compound  space group  case  experimental value  functional  result
CoFe₂O₂₄P₆V₃  P1  -  -  r2SCAN+U  elastic stiffness constant C45 -12.4 GPa; elastic stiffness constant C46 -1.4 GPa; elastic stiffness constant C56 6.0 GPa
tetragonal lead tellurite  -  Pb-on-Te antisite (Pb(Te))  -  DD-RSH-CAM  (2+/+) charge transition level above the VBM 1.02 eV; (2+/+) charge transition level below the CBM 3.57 eV; (+/0) charge transition level above the VBM 1.14 eV; (+/0) charge transition level below the CBM 3.45 eV; (0/2−) charge transition level above the VBM 2.03 eV; (0/2−) charge transition level below the CBM 2.56 eV
C₁₆H₂₈N₂O₂Zn  C2  -  volume = 8.84 Å³/atom (110 K, diffraction)  rVV10  volume per atom 9 Å³/atom
CaZn₂  P6₃/mmc  -  -  r2SCAN meta-GGA  superconducting gap Δ 0.052 meV; London penetration depth λL 50 nm; superconducting coherence length 1800 nm; electronic specific heat coefficient γ including electron-phonon enhancement 4.0 mJ/(K² mol of formula units); N_↑(EF) + N_↓(EF) 0.40 per eV per atom; intraband plasma frequency Ωp 4.7 eV
CaSn  Cmcm  -  -  r2SCAN meta-GGA  Ca 3d projected DOS at the Fermi level (states/eV per Ca atom) 0.37; Sn 5s projected DOS at the Fermi level (states/eV per Sn atom) 0.030; Sn 5p projected DOS at the Fermi level (states/eV per Sn atom) 0.31
B₃Fe₈Ge₂  Pmmn  -  -  r2SCAN meta-GGA  shear modulus 101 GPa; Young's modulus 257 GPa; Poisson's ratio 0.27; calculated density 7.68 g/cm^3; K 184 GPa; universal elastic anisotropy (AU) 0.17
triclinic copper tungstate  -  at a pressure of 3 GPa  -  DFT (PBEsol)  density of electronic states g(E) within roughly 0.4 eV on either side of the Fermi level 0.491 states/eV per atom
NbSi  Cmcm  -  -  r2SCAN meta-GGA  bulk elastic modulus 197 GPa